First-principles data

[HSE] Rb4CaCd3Br12 (Im-3m): calculated E_g = 3.0 eV
[HSE] cubic Na3SeF (#221): calculated E_g = 3.2 eV
[HSE] SrLuAgS3 (C2/m): calculated E_g = 1.8 eV
[G0W0 with spin-orbit coupling] spinel Y2CdSe4 (Fd-3m): calculated E_g = 1.9 eV
[ωB97X] hexagonal AgAuAl2O4 (#187), +3% uniaxial strain along [0001]: calculated E_g = 6.2 eV
[HSE] monoclinic NaCuMnSe2 (#8), +1.6% biaxial strain in the (001) plane, other dimensions held: calculated E_g = 1.7 eV
[PBE0-1/3] monoclinic HfO2 (P21/c), +1.12% shear strain between [001] and [010]: calculated E_g = 7.2 eV; vs observed: unstrained HfO2 (monoclinic, P21/c): band gap = 5.7 eV
[optPBE-vdW] scheelite-type lutetium orthovanadate: calculated E_g = 2.5 eV; vs observed: LuVO4 (I41/amd): band gap = 3.76 eV (optical absorption)
[HISS] Sc5CoNi4 (P4/mmm), (110) surface, 4.4 Å film: calculated E_g = 0.0 eV
[GGA-PBEsol] monoclinic BaTiS4 (#15), -2% biaxial strain in the (100) plane: calculated E_g = 1.3 eV
[HSE] orthorhombic Rb2PbNb2O7 (#44): calculated E_g = 3.9 eV
[evGW0@PBEsol] monoclinic TeS2 (tellurium disulfide) (#5), +3.6% biaxial strain in the (100) plane: calculated E_g = 1.5 eV
[SCAN0] trigonal W2Mo2S7Se (#156), +1.5% biaxial strain in the (0001) plane: calculated E_g = 1.7 eV
[DFT-LDA] Pt7Cu (Fm-3m), +1% uniaxial strain along [111]: calculated E_g = 0.0 eV
[HSE] Ga2CrSbO8 (Cmmm): calculated E_g = 1.4 eV
[HISS] hexagonal Ta2PdAl3(10-10) surface (#194), 8.9 Å film: calculated E_g = 0.0 eV
[GW (G₀W₀@r²SCAN)] rhombohedral GeBi2Se4 (#160): calculated E_g = 0.4 eV
[BEEF-vdW] tetragonal NdAg3As (#129) (remark: 4f levels left out): calculated E_g = 0.0 eV
[HSE] monoclinic CdWF6 (#12): calculated E_g = 2.1 eV
[HSE] Rb3La3CeS8 (R-3m): calculated E_g = 2.6 eV
[HSE] Ca4Ti3SnSi4O20 (P-1): calculated E_g = 5.0 eV
[r²SCAN] orthorhombic NbIrGe (#62): calculated E_g = 0.0 eV
[rev-vdW-DF2] monoclinic CsBi(CO3)2 (#15): calculated E_g = 4.1 eV
[HSE] orthorhombic Na2IrO4 (#61): calculated E_g = 0.0 eV
[HSE] orthorhombic CsGaGeSe3 (#63): calculated E_g = 1.0 eV